* K2AuMnBr6 (P-1), Cs substituting for K, 1 in 6: Hartree-Fock net spin magnetic moment per cell 12 μ_B, maximum atom-resolved spin moment 4.495 μ_B
* GaVO3 (P63/mmc, No. 194): r2SCAN+U shifted to the HSE06 gap refractive index perpendicular to the c axis at 589 nm 2.08, refractive index n_c at 589 nm 1.99
* ZnTiW(PO4)3 (R3c, No. 161): r2SCAN+U shifted to the HSE06 gap theoretical E_onset − E_g 0.06 eV, photon energy hν at the 10 per micron onset of direct absorption 1.25 eV, α_dir(589 nm) 0.0089 per μm, ideal solar cell efficiency for a 0.5 μm thick absorber with direct absorption only 8.4 %
* C15H12BrNO2S (P-1): r2SCAN+rVV10 electron effective mass at 7° from [1−10] 3.3 m_0, electron mass 4° off the ab-plane normal 19 m_0, electron effective mass at 4° from [110] 27 m_0
* Tl4U3PuO12 (C2/m, No. 12): r2SCAN+U magnetic moment 0.00 Bohr magnetons per atom
* Ba2Pt4CuAs3 (P-4m2, No. 115): DFT (r2SCAN) Ba 5d projected DOS at the Fermi level (states/eV per Ba atom) 0.37, Pt 5d projected DOS at the Fermi level (states/eV per Pt atom) 0.42, Cu 3d projected DOS at the Fermi level (states/eV per Cu atom) 0.14, As 4s projected DOS at the Fermi level (states/eV per As atom) 0.038, As 4p projected DOS at the Fermi level (states/eV per As atom) 0.46
* ZrRh4Al5 (P4/mmm): DFT (r2SCAN) formation energy from the elements -1.03 eV per atom
* Be2Ge2AsP3 (C2, No. 5), C replacing As: hybrid DFT (HSE06) (−/0) thermodynamic transition level above the valence band edge 0.04 eV, (−/0) thermodynamic transition level below the conduction band edge 1.45 eV
* Ag2Al2S3Se (C2, No. 5): SCAN theoretical smallest direct gap 2.234 eV
* Rb7NbAs4 (Pmn21, No. 31): r2SCAN+rVV10 average volume per atom 35.4 Å³/atom [experiment: volume 36.18 Å³/atom (diffraction)]
* RbLu(SeO4)2 (P-3): DFT (r2SCAN) magnitude of C_Q(Lu) 570 MHz, highest ν_NQR(Lu) 122 MHz, electric field gradient (EFG) V_zz at selenium nuclei -6.81 ×10²¹ V/m², electric field gradient asymmetry η at the selenium nucleus 0.00
* MgCoNi2C (P4/mmm): DFT (r2SCAN) phonon-limited basal-plane resistivity at 300 K 64.26 micro-ohm cm, c-axis electron-phonon resistivity at 300 K 54.20 micro-ohm cm, electron-phonon coupling constant λ 1.226, electron mean free path at 300 K 4.230 nm
* CaMn2O4 (P-1, No. 2): r2SCAN+U magnetic moment 0.00 Bohr magnetons per atom
* Ag2SiTe3 (Cmc21, No. 36), positive charge carriers (holes): HSE06 + spin-orbit coupling (PF/τ)_max (300 K, abs(S) ≥ 100 μV/K) 5.8 ×10¹⁰ W/(m K² s)
* Sr6Au5As (Immm, No. 71): DFT (r2SCAN) theoretical band-gap energy 0.00 eV
* La4N (Pm-3m): r2SCAN+rVV10 NN La–N separation 2.61 Å, smallest lanthanum–lanthanum separation d_min 3.69 Å
* Ti4GeSi7 (I212121, No. 24), dilute C replacing Si: DFT (r2SCAN) solution energy E_sol at solute saturation 3.64 eV, ΔV on adding the solute -5.7 Å³ per solute atom
* Pt4B3 (C2/c): phonons alone in r2SCAN, at 300 K electronic mean free path ℓ at T = 300 K calculated with r²SCAN 5.7 nm
* VW3(331) slab (Fm-3m, No. 225): DFT (r2SCAN) vacuum work function 4.46 eV
* Cs3RbAu4 (Pmmm, No. 47): r2SCAN shifted to the HSE06 gap refractive index along the a axis at 589 nm 3.06, n_b(589 nm) 3.03, refractive index n_c at 589 nm 3.04
* NbV2Ga2 (C2/m, No. 12): DFT (r2SCAN) NN V–Ga separation 2.64 Å, smallest vanadium–vanadium separation d_min 2.64 Å, NN Nb–V separation 2.65 Å
* Rb3Pm2HoTe6 (C2/m, No. 12): r2SCAN+rVV10 m_e* along b 0.42 m_0, electron effective mass along the a axis 0.43 m_0, m_e* (⊥ ab) 0.72 m_0
* CsCa4As3 (P4/mmm, No. 123): PET-OMAD-S (machine-learned potential) stiffness matrix element C11 55.09 GPa, stiffness matrix element C12 12.88 GPa, stiffness matrix element C13 10.42 GPa, stiffness matrix element C33 35.82 GPa, stiffness matrix element C44 0.13 GPa
* AuCr on amorphous Al2O3: r2SCAN with HSE06 band edges (remark: a learned potential made the glass; doubtful) p-type Schottky barrier height 3.804 eV
* Ta6Cr2MoCo3 (Immm, No. 71): DFT (PBEsol) lowest q = 0 optical phonon frequency ν_opt (minus sign if imaginary) 95.45 cm⁻¹
* ScGa2Al2N5 (R3m, No. 160): hybrid DFT (HSE06) theoretical smallest direct gap 3.796 eV
* YNbO4 (C2/m), Y vacancy: hybrid DFT (HSE06) (remark: further charges may be stable; By its imaginary polar vibration the perfect crystal would distort at 0 K, and these numbers are for the undistorted form) (2+/3+) thermodynamic transition level above the valence band edge 0.29 eV, (2+/3+) thermodynamic transition level below the conduction band edge 4.58 eV, (+/2+) thermodynamic transition level above the valence band edge 1.37 eV, (+/2+) thermodynamic transition level below the conduction band edge 3.50 eV, (3−/+) thermodynamic transition level above the valence band edge 1.78 eV, (3−/+) thermodynamic transition level below the conduction band edge 3.09 eV
* Ba2HFCl2 (P-4m2, No. 115): PET-MAD-S 1.6+D3(BJ) (machine-learned potential) stiffness matrix element C44 18.02 GPa, Poisson's ratio (Hill) 0.297, aggregate compressional wave velocity V_P 3.925 km/s, speed of sound (shear waves, polycrystal) 2.107 km/s, θ_D^el 246.3 K
* Cs2KLaH6 (Fm-3m): r2SCAN+U ΔSCF, scaled to measurement predicted lowest Ce³⁺ 4f → 5d excitation energy 2.20 eV
* Ti6In2C (Fm-3m, No. 225): MACE-MPA-0 (machine-learned potential) formation energy from the elements -0.36 eV per atom
* MoV2S6 (R-3, No. 148), uniaxially strained by +2.4% along [11-20]: r2SCAN+rVV10 lowest q = 0 optical phonon frequency ν_opt (minus sign if imaginary) -80.14 cm⁻¹
* BaCa2MgSi2O8 (P-3), (10-10) surface, ending in half a plane of BaMg over O, from the bulk band edges: DFT (r2SCAN) surface IP 4.92 eV